Calculated properties

We ran PBEsol+DMFT on LiMnC2O6 (R-3) and found that its largest local d moment surviving at long times in the paramagnet is 3.899 Bohr magnetons and its max. instantaneous d moment is 3.969 Bohr magnetons.

We ran r2SCAN meta-GGA on Nb3Ru2Au (P4/mmm) and found that its interband ε_2 at 0.5 eV is 46, its interband ε_2 at 0.75 eV is 48, its interband ε_2 at 1 eV is 52, its interband ε_2 at 1.25 eV is 55, its interband ε_2 at 1.5 eV is 35 and its interband ε_2 at 2 eV is 30.

We ran r²SCAN+U on MgV4O8 (C2) and found that its energy above hull (E_hull) is 83 meV atom⁻¹ and its density is 4.06 g/cc.

We ran HSE06 hybrid DFT on C12H8Cl3NO2S (P-1) and found that its computed energy band gap is 4.73 eV.

When La4Ti3O12 (R-3) is calculated with HSEsol, the computed direct gap E_g^dir is 4.60 eV, the computed electronic band gap E_g with SOC included is 4.57 eV, the density is 6.55 g/cc and the E_hull (compound itself excluded from the hull) is 7 meV atom⁻¹. In the lab, it shows an optical gap of 3.9 eV (at an unstated temperature, from a diffuse-reflectance Tauc plot, on a powder) and a band gap of 3.95 eV (powder, diffuse reflectance onset).

We ran HSE06 hybrid DFT on CdBe4Te5 (I-4m2) and found that its computed energy band gap is 2.52 eV.

When the (11-20) face of ZnSiO3 ilmenite (7.1 Å thick) is calculated with HISS, the surface electron affinity χ is 3.08 eV.

We ran RPA@r²SCAN on WTiSe4 (Cmmm) and found that its E_f is -0.58 eV/atom.

We ran r²SCAN with HSE06 band edges on a Ru-site vacancy in half-Heusler VRuSb (in the growth regime where the defect forms most readily) (remark: further charges may be stable) and found that its E_form at the VBM (q = +2) is 0.84 eV.

When a Sc substitutional on Mg in MgAl2TiO6 (R3) is calculated with r²SCAN with HSE06 band edges (remark: further charges may be stable), the emission FWHM at room temperature for hole capture in charge state 0 is 0.67 eV.

We ran HISS+SOC on the (100) surface of ScTaO4 (Pmn21) (3.9 Å film) and found that its surface electron affinity χ is 2.23 eV.

We ran r²SCAN-L on NbRh2Al3 (P4/mmm) and found that its near-Fermi-level density of states (DOS, window half-width ≈ 0.4 eV) is 0.385 states/eV per atom.